Simulation summary

PBE0 gives the (In(Ga)–N(O)) defect complex in beta-Ga₂O₃ [C2/m, no. 12] a binding energy (positive if they attract) (In_Ga(0) + N_O(+1) → In_Ga–N_O(+1)) of -0.11 eV, a binding energy (positive if they attract) (In_Ga(0) + N_O(0) → In_Ga–N_O(0)) of -0.12 eV and a binding energy (positive if they attract) (In_Ga(0) + N_O(-1) → In_Ga–N_O(-1)) of -0.04 eV.
HSE06 + SOC predicts that holes in Ag2SiTe2Se [Cmc21] has a highest power factor over relaxation time (300 K) of 5.4 ×10¹⁰ W/(m K² s), a highest power factor over relaxation time (600 K) of 16 ×10¹⁰ W/(m K² s) and a highest power factor over relaxation time (900 K) of 28 ×10¹⁰ W/(m K² s).
r²SCAN+rVV10 predicts that LiGeSi2As3 [Pnma] has a bulk modulus of 34 GPa.
HSE06 + SOC predicts that conduction-band electrons in reedmergnerite (NaSi₃BO₈) has a Seebeck coefficient at 300 K (doping 1e+18 per cm³) of -406 μV/K, a Seebeck coefficient at 300 K (doping 1e+19 per cm³) of -215 μV/K and a Seebeck coefficient at 300 K (doping 1e+20 per cm³) of -70 μV/K.
HSE06 + SOC gives mobile holes (h⁺) in AuPS₄ [P1̄, no. 2] a Seebeck coefficient at 600 K (doping 1e+18 per cm³) of 621 μV/K, a Seebeck coefficient at 600 K (doping 1e+19 per cm³) of 423 μV/K, a Seebeck coefficient at 600 K (doping 1e+20 per cm³) of 232 μV/K and a Seebeck coefficient at 600 K (doping 1e+21 per cm³) of 80 μV/K.
When BaTiO3 (tetragonal, P4mm) is measured, the band gap is 3.3 eV. HSE06 gives BaTiO₃ [P3̄m1, no. 164] a calculated band gap of 3.2 eV.
Measurements on Sr2V2O7 (P-1) find a band gap of 2.97 eV (powder, UV-visible absorption edge). HSE06 predicts that Sr2V2O7 [Cmc21] has a calculated least direct gap of 3.51 eV and a calculated band gap with spin-orbit coupling of 2.81 eV.
r2SCAN predicts that Zn₃GeTe₂F₆ [C2, no. 5] has an elastic constant (C11) of 66.1 GPa, an elastic constant (C12) of 31.2 GPa, an elastic constant (C13) of 29.0 GPa, an elastic constant (C22) of 74.7 GPa, an elastic constant (C23) of 37.5 GPa and an elastic constant (C33) of 84.8 GPa.